DFT results

hexagonal rubidium cadmium trichloride in P63/mmc, +0.75% equibiaxial strain in (10-10); r2SCAN (remark: without LO-TO splitting); highest Γ-point phonon frequency 259 cm⁻¹
orthorhombic AgNbO(SeO3)2 in Cmcm; r2SCAN+rVV10 (remark: has imaginary modes; without LO-TO splitting); highest Γ-point phonon frequency 915 cm⁻¹
tetragonal ordered FeSe0.5S0.5 in P4mm; r2SCAN+rVV10 (remark: without LO-TO splitting); highest Γ-point phonon frequency 345 cm⁻¹
tetragonal Ca2RuZnO6 in I4/m; HSE06 (remark: without LO-TO splitting); highest Γ-point phonon frequency 789 cm⁻¹
In2CrTe4 in P-3m1; r2SCAN+rVV10 (remark: without LO-TO splitting); highest Γ-point phonon frequency 194 cm⁻¹
cubic TiCoCuGa in F-43m, at 4 gigapascals; PBEsol (remark: without LO-TO splitting); highest Γ-point phonon frequency 273 cm⁻¹
monoclinic ordered CdS0.75Te0.25 in Cm; Stillinger-Weber (force field) (remark: without LO-TO splitting); highest Γ-point phonon frequency 367 cm⁻¹
hexagonal zinc telluride in P6422, +2.4% equibiaxial strain in (11-20), other strain components zero; bond-order (force field) (remark: doubtful: it relaxed to a cell whose proportions differ from the given one's by over 8%; without LO-TO splitting); highest Γ-point phonon frequency 236 cm⁻¹ [experiment: unstrained ZnTe (F-43m): highest zone-centre phonon 176.8 cm⁻¹ (inelastic neutron scattering at room temperature)]
monoclinic La2MgVO6 in P21/c; r2SCAN+U (remark: without LO-TO splitting); highest Γ-point phonon frequency 720 cm⁻¹
orthorhombic La3TeO7 in Cmcm; r2SCAN (remark: has imaginary modes; without LO-TO splitting); highest Γ-point phonon frequency 599 cm⁻¹
tetragonal Zr3Ni4 in I4/mmm; EAM (force field) (remark: doubtful: it relaxed to a cell whose proportions differ from the given one's by over 8%; without LO-TO splitting); highest Γ-point phonon frequency 251 cm⁻¹
cubic TiTaNb2 in Fm-3m; PET-OMAD-S (machine-learned potential) (remark: without LO-TO splitting); highest Γ-point phonon frequency 213 cm⁻¹
rhombohedral CuYTe2 in R3m, using the CuInTe2 cell parameters; r2SCAN (remark: without LO-TO splitting); highest Γ-point phonon frequency 239 cm⁻¹
trigonal Cs3BiV2O8 in P-3m1; r2SCAN (remark: has imaginary modes; without LO-TO splitting); highest Γ-point phonon frequency 936 cm⁻¹
rhombohedral Al5N2AsSb2 in R3m; r2SCAN (remark: doubtful: it relaxed to a cell whose proportions differ from the given one's by over 8%; without LO-TO splitting); highest Γ-point phonon frequency 694 cm⁻¹
monoclinic zinc molybdenum oxide in P21/c; r2SCAN (remark: without LO-TO splitting); highest Γ-point phonon frequency 1008 cm⁻¹ [experiment: ZnMoO4 (P2/c): highest zone-centre phonon 878 cm⁻¹ (powder, FT-Raman)]
trigonal W3Se2S4 in P3m1; r2SCAN+rVV10 (remark: without LO-TO splitting); highest Γ-point phonon frequency 435 cm⁻¹
hexagonal Y3AgAl5 in P-62m; PBEsol (remark: without LO-TO splitting); highest Γ-point phonon frequency 305 cm⁻¹
tetragonal CsBe4P3 in P4/mmm; PET-OMat-S (machine-learned potential) (remark: without LO-TO splitting); highest Γ-point phonon frequency 581 cm⁻¹
orthorhombic K2AuAs in Cmcm; r2SCAN (remark: without LO-TO splitting); highest Γ-point phonon frequency 211 cm⁻¹
rhombohedral Sc3Rh4Cu in R-3m; PET-OMat-S (machine-learned potential) (remark: without LO-TO splitting); highest Γ-point phonon frequency 260 cm⁻¹
trigonal Cd2B in P-3m1; PBEsol (remark: without LO-TO splitting); highest Γ-point phonon frequency 569 cm⁻¹
orthorhombic PbGa2O4 in Ama2; r2SCANh (remark: without LO-TO splitting); highest Γ-point phonon frequency 799 cm⁻¹
cubic LiScNiSi in F-43m, -1.2% equibiaxial strain in (001); HSE06 (remark: without LO-TO splitting); highest Γ-point phonon frequency 468 cm⁻¹
hexagonal U2Mn in P6/mmm; r2SCAN (remark: doubtful; without LO-TO splitting); highest Γ-point phonon frequency 218 cm⁻¹
orthorhombic K2YNb5O15 in Cmmm; r2SCAN (remark: has imaginary modes; without LO-TO splitting); highest Γ-point phonon frequency 919 cm⁻¹
PtAl4 in R-3m; r2SCAN (remark: without LO-TO splitting); highest Γ-point phonon frequency 378 cm⁻¹
ZnHg5Se4Te2 in P3m1; PBEsol+D3 (remark: without LO-TO splitting); highest Γ-point phonon frequency 205 cm⁻¹
cubic Cs2MgGeCl6 in Fm-3m; HSE06 (remark: without LO-TO splitting); highest Γ-point phonon frequency 264 cm⁻¹
tetragonal MnCrAl6 in P4/mmm; MACE-MPA-0 (machine-learned potential) (remark: without LO-TO splitting); highest Γ-point phonon frequency 324 cm⁻¹
orthorhombic W2Co3Al in Cmmm, -1.2% equibiaxial strain in (001); HSE06 (remark: without LO-TO splitting); highest Γ-point phonon frequency 469 cm⁻¹
triclinic Na2Ni(SeO4)2·2H2O in P-1; r2SCAN+U (remark: without LO-TO splitting); highest Γ-point phonon frequency 3409 cm⁻¹